Calculated properties

With r²SCAN, we obtain for CuTcF$_6$ [No. 2] a bulk modulus B$_0$ of 35 GPa.

With PBEsol, we obtain for cubic Rb$_2$SnBr$_6$ (lattice fixed to that of K$_2$SnBr$_6$) a bulk modulus B$_0$ of 16 GPa. As measured, unstrained Rb2SnBr6 (Fm-3m) has a bulk modulus of 13.3 GPa (Brillouin scattering / ultrasonics).

With r²SCAN+rVV10, we obtain for KCu2TaSe4 [Ama2] a bulk modulus B$_0$ of 27 GPa.

With r²SCAN, we obtain for Ni$_3$SiH [No. 127] a bulk modulus B$_0$ of 216 GPa.

With PBEsol, we obtain for 2H-SiGe (ε$_{biax}$ = -0.8% in the (0001) plane) a bulk modulus B$_0$ of 86 GPa.

Calculations on YAuSi [P-6m2] with r²SCAN yield a bulk modulus B$_0$ of 105 GPa.

Calculations on TaWMo$_2$ [No. 216] with SevenNet-l3i5 (machine-learned potential) yield a bulk modulus B$_0$ of 285 GPa.

Calculations on ZrCoSi$_2$ [No. 63] with PBE yield a bulk modulus B$_0$ of 162 GPa.

With PBEsol, we obtain for rhombohedral Sb [No. 166] (0.5 GPa) a bulk modulus B$_0$ of 47 GPa. Experiment gives Sb (R-3m) at ambient pressure a bulk modulus of 38.3 GPa (298 K).

With PBEsol, we obtain for CdHgSe$_2$ [No. 115] a bulk modulus B$_0$ of 52 GPa.

With r²SCAN+U, we obtain for CoO(OH) [No. 160] a bulk modulus B$_0$ of 151 GPa.

With r²SCAN, we obtain for WC-type NbN [No. 187] a bulk modulus B$_0$ of 332 GPa. Experimentally, NbN (hexagonal epsilon-NbN, P63/mmc) has a bulk modulus of 373.3 GPa (ceramic, 300 K, ultrasonic interferometry).

Calculations on Ir2CuAl [P3m1] with r²SCAN yield a bulk modulus B$_0$ of 237 GPa.

Calculations on Pt$_2$Cu$_3$ [No. 164] with PBEsol yield a bulk modulus B$_0$ of 169 GPa.

Calculations on HfBe [No. 65] with PET-OMAD-S (machine-learned potential) yield a bulk modulus B$_0$ of 128 GPa.

Calculations on Ca$_4$TeS$_3$ [No. 221] with PBE yield a bulk modulus B$_0$ of 49 GPa.

Calculations on NaYSe$_2$ [No. 166] (ε$_{biax}$ = -0.8% in the (0001) plane) with PBEsol yield a bulk modulus B$_0$ of 43 GPa.

Calculations on VZn$_3$ [No. 221] (4 GPa) with PBEsol yield a bulk modulus B$_0$ of 154 GPa.

Calculations on Os$_2$IrHg$_2$Zn [No. 123] with r²SCAN yield a bulk modulus B$_0$ of 190 GPa.

With r²SCAN+rVV10, we obtain for MnO [I-4m2] a bulk modulus B$_0$ of 124 GPa. As measured, MnO (rock salt, Fm-3m) has a bulk modulus of 151.6 GPa (280 K, adiabatic, pulse ultrasonics).

With PBEsol, we obtain for CsCl-type CoSi [Pm-3m] (on the lattice of CoAl) a bulk modulus B$_0$ of 155 GPa. Measurements on unstrained CoSi (P213) find a bulk modulus of 207 GPa.

Calculations on K2SrC2O6 [R-3m] with PBEsol yield a bulk modulus B$_0$ of 47 GPa.

Calculations on MnBe$_4$Si [No. 216] with r²SCAN yield a bulk modulus B$_0$ of 145 GPa.

Calculations on MgPb3Se4 [Pm-3m] with PBEsol yield a bulk modulus B$_0$ of 55 GPa.

With r²SCAN+rVV10, we obtain for CsVI$_3$ [No. 194] a bulk modulus B$_0$ of 17 GPa.

With PET-OMAD-S (machine-learned potential), we obtain for Ag$_2$AlInTe$_4$ [No. 82] a bulk modulus B$_0$ of 44 GPa.

Calculations on HfSiC$_2$ [No. 156] with PET-OMAD-S (machine-learned potential) yield a bulk modulus B$_0$ of 167 GPa.

With PET-OMAD-S (machine-learned potential), we obtain for rock-salt CsH [Fm-3m] a bulk modulus B$_0$ of 9 GPa. In the lab, it shows a bulk modulus of 8 GPa (powder, high-pressure X-ray diffraction).

With r²SCAN, we obtain for Sr3IrCl3 [Pm-3m] a bulk modulus B$_0$ of 40 GPa.

Calculations on rock salt RbF with PBE yield a bulk modulus B$_0$ of 25 GPa. When RbF (Fm-3m) is measured, the bulk modulus is 26.2 GPa (rocksalt, 293 K).

Calculations on ZrCoGeO [No. 129] with r²SCAN yield a bulk modulus B$_0$ of 167 GPa.

With PET-OMAD-S (machine-learned potential), we obtain for CaMgSi$_2$O$_6$ [No. 148] a bulk modulus B$_0$ of 139 GPa. When CaMgSi2O6 (C2/c) is measured, the bulk modulus is 116.4 GPa (ultrasonic interferometry).